Calculated properties

| Compound | Space group | Functional | Result | experimental value |
|---|---|---|---|---|
| Al5Co2 | P6_3/mmc | BLYP | μ_spin(Co) 0.00 μB | - |
| Co3Al2Si3O12 | Ia-3d | AM05 | μ_spin(Co) 2.53 μB | - |
| dicobalt boride (Co2B) | I4/mcm | r2SCAN+rVV10 | μ_spin(Co) 1.42 μB | ordered moment 0.8 μB (tetragonal CuAl2-type, for Co) |
| Heusler GaFeCo2 | - | optB88-vdW | μ_spin(Co) 1.21 μB; μ_spin(Fe) 2.76 μB | - |